defect chalcopyrite CdGa2S4 (I-4): theory against experiment

Electronic dielectric constant: calculated: r2SCAN shifted to the HSE06 gap 5.33; r2SCAN with independent particles and r2SCAN's gap 5.72; r2SCAN 5.36; PBE 5.835; HSE06 5.13; PBEsol 6.099 | experiment: 6.2 (along c, 300 K)
Volume: calculated: PET-OMAD-S+D3(BJ) (machine-learned potential) 21.21 Å³/atom; PBE0 23.01 Å³/atom; PBE 23.57 Å³/atom; r2SCAN 22.84 Å³/atom; SCAN 22.67 Å³/atom; SevenNet-0 (machine-learned potential) 23.64 Å³/atom; RPBE 24.82 Å³/atom; LDA 21.31 Å³/atom; revPBE+D3 21.82 Å³/atom; HSE06 23.11 Å³/atom; BEEF-vdW 23.81 Å³/atom; PBEsol 22.14 Å³/atom; PET-OMat-S (machine-learned potential) 23.61 Å³/atom; rVV10 23.2 Å³/atom | experiment: 22.37 Å³/atom (diffraction)
Band gap: calculated: GLLB-SC, on the r2SCAN structure 3.81 eV; HLE17, on the r2SCAN structure 2.92 eV; r2SCAN's gap plus its shift to 300 K, by r2SCAN's harmonic phonons, and in part a learned potential's expansion of a structure that it relaxed and DFT didn't, on the r2SCAN structure 2.40 eV; r2SCAN+U 2.73 eV; GW (G0W0@r2SCAN) 3.78 eV; AM05 2.24 eV; HSE06 3.30 eV; PBE0 3.95 eV; G0W0@PBE, on the r2SCAN structure 3.43 eV; LDA 2.10 eV; PBE 2.10 eV; PBEsol 2.16 eV; PW91 2.15 eV; r2SCAN-L 2.47 eV | experiment: 3.44 eV (298 K, direct; nature of gap disputed, absorption); 3.4 eV (indirect, optical absorption); 3.54 eV (photoconductivity response)
Lattice constant a: calculated: PBEsol 5.517 Å; RPBE 5.749 Å; revPBE+D3 5.488 Å; rev-vdW-DF2 5.556 Å; PBE 5.64 Å; vdW-DF-cx 5.523 Å; LDA 5.433 Å; r2SCAN 5.599 Å; B3LYP 5.706 Å; revTPSS 5.61 Å; HSE06 5.608 Å; PBE+D3 5.529 Å; PBE0 5.604 Å; optB88-vdW 5.581 Å | experiment: 5.577 Å (defect chalcopyrite, 298 K); 5.57 Å; 5.576 Å (diffraction)
Electron mass: calculated: WC 0.205 m_e; SCAN 0.231 m_e; PBEsol 0.207 m_e; PBE 0.215 m_e; r2SCAN 0.238 m_e; TASK 0.293 m_e; BLYP+D3(BJ) 0.219 m_e; r2SCAN+rVV10 0.25 m_e; LDA 0.203 m_e | experiment: 0.21 m_e (single crystal, along c, 10 K, analysis of measured exciton spectra); 0.19 m_e (single crystal, in the basal plane, 10 K, analysis of measured exciton spectra)
Density: calculated: r2SCAN+U 3.95 g/cm³; vdW-DF3-opt2 4.02 g/cm³; r2SCAN+rVV10 4.03 g/cm³; HSEsol 4.07 g/cm³; HSE06 3.9 g/cm³; PBEsol 4.073 g/cm³; PBE 3.831 g/cm³; r2SCANh 3.96 g/cm³; r2SCAN 3.95 g/cm³ | experiment: 4.03 g/cm³ (defect chalcopyrite); 3.97 g/cm³ (tetragonal chalcopyrite type, directly measured)
Entropy at 300 K: calculated: PBEsol 213.4 J/(K mol CdGa2S4); PET-OMAD-S (machine-learned potential) 215.1 J/(K mol CdGa2S4) | experiment: 226.1 J/(mol K) (standard entropy, 298 K, heat capacity integration)
Direct gap: calculated: RPBE 2.04 eV; LAK, on the r2SCAN structure 3.11 eV; mTASK, on the r2SCAN structure 4.01 eV; PBE 2.09 eV; SCAN 2.69 eV; LDA 2.10 eV; B3LYP, on the r2SCAN structure 3.56 eV; DD-RSH-CAM with spin-orbit coupling, on the r2SCAN structure 3.89 eV; HSE06 3.30 eV; TASK 3.78 eV; PBE0 3.95 eV; optB88-vdW 2.03 eV; HSE03 2.98 eV; HSE06 with spin-orbit coupling, on the r2SCAN structure 3.27 eV | experiment: 3.25 eV (smallest direct gap, thiogallate, 300 K, forbidden transition, optical); 3.44 eV (smallest direct gap, optical absorption)
Heat capacity at 300 K: calculated: PET-OMAD-S (machine-learned potential) 158.1 J/(K mol CdGa2S4); PBEsol 157.8 J/(K mol CdGa2S4) | experiment: 162 J/(mol K) (heat capacity, 300 K)
Highest zone-center phonon (calculated without LO-TO splitting): calculated: PET-OMAD-S (machine-learned potential) 354.3 cm⁻¹; r2SCAN+rVV10 370 cm⁻¹; MACE-MPA-0 (machine-learned potential) 331.3 cm⁻¹; r2SCAN 362.5 cm⁻¹; PBE 340.7 cm⁻¹; PBEsol 359.4 cm⁻¹ | experiment: 363 cm⁻¹ (single crystal, room-temperature Raman); 367 cm⁻¹ (infrared reflectivity)